Simulation summary

Formula	Space group	System	Theory	Remark	Result	lab value
tetragonal Na3UF8	I4/mmm	-	r2SCAN+U	-	formation energy -3.4 eV/atom	-
NbTiN2	P4/nmm	-	GGA-PBEsol	-	volume 10 Å³/atom	-
MgSnO2(OH)2	P1	-	r2SCAN+rVV10	-	density 4.37 g/cm³; energy above competing phases 16 meV/atom; cohesive energy 4.58 eV/atom	-
Zn2STe	P3m1	-3% biaxial strain in the (0001) plane, other dimensions held	GGA-PBEsol	-	energy relative to the unstrained cell 22.24 meV/atom; mean in-plane stress, positive in tension -4.855 GPa	-
cubic HfAu2In	Fm-3m	-	GGA-PBEsol	-	density of states within about 0.2 eV of the Fermi level 0.315 states/eV per atom; shear modulus (Hill average) 30.47 GPa; Young's modulus (Hill average) 85.58 GPa; elastic constant C11 161.8 GPa; elastic constant C12 142.4 GPa; elastic constant C44 62.33 GPa	-
LaGa5Al2O12	R3	-	GGA-PBEsol	doubtful	hole mass (harmonic mean over directions) 1.764 m_e	-
β-tin	-	biaxially strained by +2% in the (001) plane, cell otherwise fixed	PET-MAD-S 1.6 (machine-learned potential)	-	energy relative to the unstrained cell 7.669 meV/atom; mean in-plane stress, positive in tension 2.113 GPa	-
La2Cr2O3Se2	I4/mmm	-	r²SCAN	-	largest atomic moment 2.95 μB; magnetisation 0.00 T; lead of parallel spins over the best other order -196 meV per magnetic atom	-
tetragonal Ca2PbN2	I4/mmm	-	PET-OMat-S (machine-learned potential)	-	elastic constant C44 52.44 GPa; Poisson's ratio (Hill average) 0.225; longitudinal speed of sound in a polycrystal 5.113 km/s; transverse speed of sound in a polycrystal 3.046 km/s; elastic Debye temperature 383.1 K	-
triclinic Li5NdB16O28	P1	-	r²SCAN	-	density 2.76 g/cm³; energy above competing phases 36 meV/atom	-
cubic cesium zirconium chloride (Cs2ZrCl6)	Fm-3m	-	HSE06+D3	-	magnetic moment 0.0 μB/atom	-
La2SeS2	Pnma	-	r²SCAN	-	density 5.27 g/cm³; energy above competing phases 28 meV/atom; cohesive energy 5.70 eV/atom	-
LiNi2CrO4	I4/mmm	-	a learned potential, Reuss's bound at 300 K, on a structure that the potential relaxed and DFT didn't	-	Reuss bulk modulus at 300 K by a learned potential 181.8 GPa	-
tetragonal SrPd3As	P4mm	-	r²SCAN	-	formation energy -0.7 eV/atom	-
CaSnO3	R-3	-	r²SCAN	-	formation energy -2.5 eV/atom	-
orthorhombic YNiGa2	Cmcm	-	r²SCAN	-	density 6.69 g/cm³; energy above competing phases 18 meV/atom; cohesive energy 4.30 eV/atom; states at Fermi level 0.55 per eV per atom	-
rhombohedral W2Te3Se	R3m	-	r2SCAN+rVV10	-	formation energy -0.2 eV/atom	-
orthorhombic Li2PdO2	Immm	uniaxially strained by -0.75% along [010]	GGA-PBE	-	energy relative to the unstrained cell 0.232 meV/atom; uniaxial stress, positive in tension -0.921 GPa	-
tetragonal YOCl	P4/nmm	-	vdW-DF-cx	-	volume 17 Å³/atom	volume 16.75 Å³/atom (diffraction)
tetragonal Hf3TcCl2	P4mm	-	r2SCAN, from the optical spectrum	-	plasma energy of the free electrons 2.57 eV	-
HgTe	F-43m	-	PET-OMAD-S (machine-learned potential)	-	shear modulus (Hill average) 8.77 GPa; Young's modulus (Hill average) 24.40 GPa; elastic constant C11 42.62 GPa; elastic constant C12 34.94 GPa; elastic constant C44 15.09 GPa; highest zone-centre vibration of the computed cell 130.7 cm⁻¹	shear modulus 14.6 GPa (290 K, Hill average from single-crystal stiffnesses), Young's modulus 39.4 GPa (290 K, Hill average from single-crystal stiffnesses), C11 53.61 GPa (sphalerite, 300 K), C12 36.6 GPa (zinc blende, 300 K), C44 21.23 GPa (single crystal, 298 K)
half-Heusler MgAuSn	F-43m	-	LDA	-	volume 21 Å³/atom	volume 21.95 Å³/atom (diffraction)
CaZr2Se4	P2/m	-	r2SCAN, for the best-conducting or the mean polarisation	-	energy of the lowest plasmon for the best-conducting or the mean polarisation 1.59 eV	-
NiAg3	P-6m2	-	GGA-PBEsol	-	density of states within about 0.2 eV of the Fermi level 0.585 states/eV per atom; mean Fermi velocity 5.246 10⁵ m/s; shear modulus (Hill average) 44.93 GPa; Young's modulus (Hill average) 121.5 GPa; elastic constant C11 216.1 GPa; elastic constant C12 118.0 GPa	-